DFT results

Compound; Symmetry; Case; experiment; Functional; Remark; Result
Lu2WO6; P212121, #19; hole self-trapping; -; r²SCAN; -; "E_trap 0.93 eV; Et − Ev 2.25 eV; structural distortion energy ΔE_dist 1.32 eV; hopping activation energy Ea 0.48 eV"
Au2O(SeO3)2; Pba2, #32; S_O, on the 2a site, fractional coordinates 0, 0, 0.69; -; HSE06; -; "trap level Et − Ev (+/2+) 0.49 eV; trap depth Ec − Et (+/2+) 2.51 eV; trap level Et − Ev (0/+) 0.65 eV; trap depth Ec − Et (0/+) 2.35 eV"
Mg5Al2; C2/m, #12; -; -; r²SCAN; -; ρλ product along the least favorable axis 12.1 ×10⁻¹⁶ Ω m²
monolayer SnS2 supported on Ti(11-20); -; -; -; r2SCAN+rVV10; the sheet didn't stay whole; "energy per unit area to separate the interface into unrelaxed slabs 10.476 J m⁻²; height of the monolayer above the substrate surface 0.743 Å; contact work function 3.269 eV; vacuum level shift on adding the 2D layer 1.895 eV"
TiBrI2; Ama2; +3% uniaxial strain along [010], other dimensions held; -; r2SCAN+D3(BJ); -; magnetization M 0.25 Bohr magnetons per atom
antifluorite magnesium silicide; -; -; smallest direct gap = 2.17 eV (roughly, at 77 K, by reflectivity); HSE06; -; calculated direct gap Eg^dir 2.54 eV
alpha-PbO2-type magnesium fluoride; -; S_i; -; r2SCAN, against HSE06's band edges; -; "donor level below the CBM 5.45 eV; EA − EV 6.21 eV; deepest defect transition level, from the nearer of the VBM and CBM 4.21 eV"
CaY2O4; Pnma, #62; temperature: 300 K; -; r²SCAN; -; "κL along a in a single 100 nm grain 1.8 W m⁻¹ K⁻¹; b-axis lattice thermal conductivity of a single 100 nm grain 4.1 W m⁻¹ K⁻¹; κL ∥ c (within one 100 nm grain) 1.7 W m⁻¹ K⁻¹"
Au3In2Ga; Cmcm, #63; -; -; r²SCAN; -; volume per atom 20.8 Å³/atom
Sr3Bi4(010); Cmcm, #63; -; -; r²SCAN; -; E_surf 0.41 J m⁻²
Ta11W; Cmmm, #65; -; -; PET-OMAD-S (machine-learned potential); -; incompressibility 182 GPa
Ba2Cu2CoO2S2; I4/mmm, #139; V_Co^{0}, vs. pure elements, 36 atoms/cell; -; r²SCAN; -; ΔEf -0.37 eV